Crystal, Symmetry, System, experiment, Functional, Remark, Result
In3Pt12Sn, "P4/mmm, no. 123", -, -, DFT-r2SCAN, -, mean Bader basin volume (Pt) 17.3 Å³; mean Bader basin volume (In) 12.8 Å³; mean Bader basin volume (Sn) 13.4 Å³
La12S28Sn5, "P1, no. 1", -, "La3Sn1.25S7 (alloy, hexagonal, P63): density 4.775 g/cm³ (single crystal, calculated from X-ray cell)", r²SCAN+rVV10, -, energy above hull 25 meV/atom; cohesive energy 5.31 eV/atom; density 4.72 g/cm³; formation energy with spin-orbit coupling -1.878 eV/atom
Ba4O12TiZr3, "I4mm, no. 107", "O vacancy hopping, ion charge: -2, path: the easiest", -, r²SCAN on a learned potential's paths, -, migration barrier 1.31 eV
Mg3N2, "P63/mmc, no. 194", (0001) in-plane biaxial strain of -2.25%, -, SevenNet-0 (machine-learned potential), -, "energy relative to the unstrained cell 11.61 meV/atom; mean in-plane stress, positive in tension -6.660 GPa"
thallium jarosite (Fe3H6O14S2Tl), -, -, -, r²SCAN+U, -, "electrons per atom (filled shells, Tl 6s) 1.9; band centre from the valence band top (filled shells, Tl 6s) -2.00 eV; electrons per atom (filled shells, Tl 6p) 0.5; band centre from the valence band top (filled shells, Tl 6p) -3.94 eV; electrons per atom (filled shells, Fe 3d) 5.6; band centre from the valence band top (filled shells, Fe 3d) -6.31 eV"
H2In2SSe, "P-1, no. 2", superlattice with a 2 + 2 repeat, -, HSE06+D3, -, mean distance from S to its 3 nearest neighbours 2.537 Å
P4/nmm BiOI(001) on F-43m YNiSb(100), -, -, -, r²SCAN+rVV10, -, work of separation 0.67 J/m²; shortest distance across 2.66 Å
AgOCN, P21/m, -, "highest zone-centre phonon 2152 cm⁻¹ (powder, FT-IR absorption)", r²SCAN+rVV10, without LO-TO splitting, highest zone-center phonon frequency 2237 cm-1
Br2CSc2, "P-3m1, no. 164", -, -, r²SCAN with spin–orbit coupling, -, valence spin splitting 0.00 meV; valence spin splitting coefficient α 0.00 eV Å; conduction spin splitting 0.00 meV; conduction spin splitting coefficient α 0.00 eV Å
CdGeP2 chalcopyrite, -, -, volume 22.15 Å³/atom (diffraction), r²SCANh, -, volume 22.3 Å³/atom
Ga2NiPtSr, "P4/nmm, no. 129", -, -, DFT-r2SCAN, -, field gradient Vzz (Sr) 2.26 ×10²¹ V/m²; field gradient's asymmetry (Sr) 0.00; quadrupole coupling size (Sr) 16.7 MHz; highest NQR line (Sr) 2.78 MHz; field gradient Vzz (Ni) 1.55 ×10²¹ V/m²; field gradient's asymmetry (Ni) 0.00
La6Ge2PSe3, C2/m, -, -, r²SCAN+rVV10, -, permittivity at 633 nm (ε1) 5.2; permittivity at 633 nm (ε2) 6.3